We ran PBEsol, quasi-harmonic to first order, at constant pressure on YbCdGe [P-62m] and found that its heat capacity at constant pressure at 300 K by PBEsol is 76.2 J/(mol K).
We ran PET-OMat, harmonic (on a structure that the potential relaxed and DFT didn't) on CaTc2P2 [I4/mmm] and found that its ratio of the lowest phonon gap's upper edge to its lower (1 if there is no gap) by a learned potential is 1.2, its zero-point energy by a learned potential is 43.3 meV per atom, its vibrational entropy at 298 K by a learned potential is 130.5 J/(mol K) and its harmonic heat capacity at 298 K by a learned potential is 111.0 J/(mol K).
We ran PBEsol on Li [Fm-3m] and found that its mean linear thermal expansion coefficient at 300 K is 35.82 10⁻⁶/K, its mean Grüneisen parameter at 300 K is 0.785, its heat capacity at constant pressure at 300 K is 23.46 J/(mol K) and its entropy at 298.15 K is 26.55 J/(mol K). As measured, Li (Im-3m) has a linear thermal expansion coefficient of 46 10⁻⁶/K (298 K), a Grüneisen parameter of 0.9 (298 K) and a heat capacity of 24.86 J/(mol K) (298 K). As measured, Li (β (bcc, A2), Im-3m) has a standard entropy of 29.08 J/(mol K) (298.15 K).
We ran PET-OMAD-S (machine-learned potential) on ilmenite-type MgGeO3 [R-3] and found that its entropy at 298.15 K is 72.25 J/(mol K). As measured, MgGeO3 (phase not stated) has a standard entropy of 70.5 J/(mol K) (298 K).
When chalcopyrite CuTlSe2 is calculated with PBEsol, the lowest optical phonon at the zone centre (negative if imaginary) is 44.81 cm⁻¹, the mean linear thermal expansion coefficient at 300 K is 7.289 10⁻⁶/K, the mean Grüneisen parameter at 300 K is 0.765, the heat capacity at constant pressure at 300 K is 96.72 J/(mol K) and the entropy at 298.15 K is 171.48 J/(mol K). Experiment gives it a standard entropy of 176.1 J/(mol K) (298 K, EMF).
We ran PBEsol on B2 RuAl [Pm-3m] (at 12 GPa) and found that its mean linear thermal expansion coefficient at 300 K is 6.167 10⁻⁶/K, its mean Grüneisen parameter at 300 K is 1.718, its heat capacity at constant pressure at 300 K is 44.62 J/(mol K) and its entropy at 298.15 K is 46.96 J/(mol K).
When RuRhSb2 [P2_1/c] (element: Sb) is calculated with PBEsol, harmonic, the ratio of the lowest phonon gap's upper edge to its lower (1 if there is no gap) by PBEsol is 1, the zero-point energy by PBEsol is 29.9 meV per atom, the vibrational entropy at 298 K by PBEsol is 134.4 J/(mol K), the mean frequency of Sb's vibrations by PBEsol is 156 cm⁻¹, the mean force constant of Sb by PBEsol is 195 N/m and the root-mean-square displacement of Sb along one axis at 0 K by PBEsol is 0.0321 Å.
When chalcopyrite AgGaSe2 (element: Ag) is calculated with a learned potential, harmonic, at constant volume, on a structure that the potential relaxed and DFT didn't, the harmonic heat capacity at 298 K by a learned potential is 94.8 J/(mol K).
We ran PBEsol, harmonic on Li3SmSb2 [P-3m1] and found that its vibrational entropy at 298 K by PBEsol is 189.6 J/(mol K), its lowest phonon among the waves that double the cell (negative if imaginary) by PBEsol is 43 cm⁻¹, its highest phonon at Γ without the LO shift by PBEsol is 398 cm⁻¹, its mean phonon frequency by PBEsol is 205 cm⁻¹, its zero-point energy by PBEsol is 38.1 meV per atom and its ratio of the lowest phonon gap's upper edge to its lower (1 if there is no gap) by PBEsol is 1.42.
When HfSiO [P4/nmm] is calculated with PBEsol, the entropy at 298.15 K is 69.87 J/(mol K).
When Y2ZnGe2 [P4/mbm] is calculated with PBEsol, quasi-harmonic to first order, at constant pressure, with the electrons' part, if any, the heat capacity at constant pressure at 300 K by PBEsol is 123.5 J/(mol K).
We ran PBEsol on tetragonal LaVO4 [I41/amd] and found that its lowest optical phonon at the zone centre (negative if imaginary) is 80.52 cm⁻¹, its mean linear thermal expansion coefficient at 300 K is 3.300 10⁻⁶/K, its mean Grüneisen parameter at 300 K is 0.527, its heat capacity at constant pressure at 300 K is 114.00 J/(mol K) and its entropy at 298.15 K is 127.56 J/(mol K). Measurements on LaVO4 (P21/c) find a linear thermal expansion coefficient of 9.74 10⁻⁶/K (303 to 1173 K, high-temperature powder XRD).
When Y3InBr3 [Pm-3m] (element: Y) is calculated with PBEsol, harmonic, at constant volume, the harmonic heat capacity at 298 K by PBEsol is 169.4 J/(mol K).
When epsilon-TiH2 (at 3 GPa) is calculated with PBEsol, the lowest optical phonon at the zone centre (negative if imaginary) is 1174 cm⁻¹, the mean linear thermal expansion coefficient at 300 K is 4.926 10⁻⁶/K, the mean Grüneisen parameter at 300 K is 1.078, the heat capacity at constant pressure at 300 K is 27.231 J/(mol K) and the entropy at 298.15 K is 26.451 J/(mol K). As measured, TiH2 (Fm-3m) at ambient pressure has a linear thermal expansion coefficient of 12.53 10⁻⁶/K (powder, 303 to 673 K, in-situ EXAFS). As measured, TiH2 (I4/mmm) at ambient pressure has a heat capacity of 30.3 J/(mol K) (298.15 K) and a standard entropy of 29.7 J/(mol K) (298.15 K).
We ran r2SCAN+rVV10, harmonic on K7NaSe3 [P63mc] (element: K) and found that its ratio of the lowest phonon gap's upper edge to its lower (1 if there is no gap) by r2SCAN is 1, its zero-point energy by r2SCAN is 17.6 meV per atom, its vibrational entropy at 298 K by r2SCAN is 520 J/(mol K), its mean frequency of K's vibrations by r2SCAN is 95 cm⁻¹, its mean force constant of K by r2SCAN with dispersion forces is 25 N/m and its root-mean-square displacement of K along one axis at 0 K by r2SCAN is 0.0756 Å.
When TiSiTe [P4/nmm] is calculated with a learned potential, harmonic, at constant volume, on a structure that the potential relaxed and DFT didn't, the harmonic heat capacity at 298 K by a learned potential is 67.5 J/(mol K).
When Ba2Mn2O5 [I4/mmm] is calculated with PET-OMat, harmonic, on a structure that the potential relaxed and DFT didn't, the ratio of the lowest phonon gap's upper edge to its lower (1 if there is no gap) by a learned potential is 1.05, the zero-point energy by a learned potential is 42.6 meV per atom and the vibrational entropy at 298 K by a learned potential is 249.3 J/(mol K).
When anatase-type SnO2 is calculated with PET-OMAD-S (machine-learned potential), the entropy at 298.15 K is 59.25 J/(mol K). In experiments on SnO2 (P42/mnm), the standard entropy is 49 J/(mol K) (298 K).
When RbLaS2 [R-3m] is calculated with PET-OMAD-S (machine-learned potential), the lowest optical phonon at the zone centre (negative if imaginary) is 68.99 cm⁻¹, the mean linear thermal expansion coefficient at 300 K is 21.38 10⁻⁶/K, the thermal expansion coefficient across the c axis at 300 K is 17.34 10⁻⁶/K, the thermal expansion coefficient along the c axis at 300 K is 29.45 10⁻⁶/K, the mean Grüneisen parameter at 300 K is 1.538 and the heat capacity at constant pressure at 300 K is 99.16 J/(mol K).
When Mg4NiAg3Sb4 [P-43m] is calculated with PET-OMAD-S (machine-learned potential), the mean linear thermal expansion coefficient at 300 K is 17.52 10⁻⁶/K, the mean Grüneisen parameter at 300 K is 1.910, the heat capacity at constant pressure at 300 K is 294.8 J/(mol K) and the entropy at 298.15 K is 450.2 J/(mol K).
We ran PBEsol, harmonic on Sr2Sn [Fm-3m] and found that its ratio of the lowest phonon gap's upper edge to its lower (1 if there is no gap) by PBEsol is 1, its zero-point energy by PBEsol is 16.7 meV per atom, its vibrational entropy at 298 K by PBEsol is 142.2 J/(mol K) and its harmonic heat capacity at 298 K by PBEsol is 73.5 J/(mol K).
When InI [Cmcm] (at 1 GPa) is calculated with PET-OMAD-S (machine-learned potential), the lowest optical phonon at the zone centre (negative if imaginary) is 31.56 cm⁻¹, the mean linear thermal expansion coefficient at 300 K is 34.01 10⁻⁶/K, the mean Grüneisen parameter at 300 K is 2.047, the heat capacity at constant pressure at 300 K is 52.58 J/(mol K) and the entropy at 298.15 K is 113.54 J/(mol K). Experimentally, InI (Cmcm) at ambient pressure has a linear thermal expansion coefficient of 36 10⁻⁶/K (along b, 298 to 498 K, X-ray diffraction), a heat capacity of 12.394 cal/(mol K) (298 K) and a standard entropy of 31 cal/(mol K) (298 K).
We ran PET-OMAD-S (machine-learned potential) on purple plague (AuAl2) [Fm-3m] and found that its lowest optical phonon at the zone centre (negative if imaginary) is 221.3 cm⁻¹, its mean linear thermal expansion coefficient at 300 K is 11.58 10⁻⁶/K, its mean Grüneisen parameter at 300 K is 1.678, its heat capacity at constant pressure at 300 K is 69.78 J/(mol K) and its entropy at 298.15 K is 91.17 J/(mol K).
We ran PBEsol on CsCl-type YAu and found that its mean linear thermal expansion coefficient at 300 K is 13.46 10⁻⁶/K, its mean Grüneisen parameter at 300 K is 2.100, its heat capacity at constant pressure at 300 K is 51.10 J/(mol K) and its entropy at 298.15 K is 101.94 J/(mol K).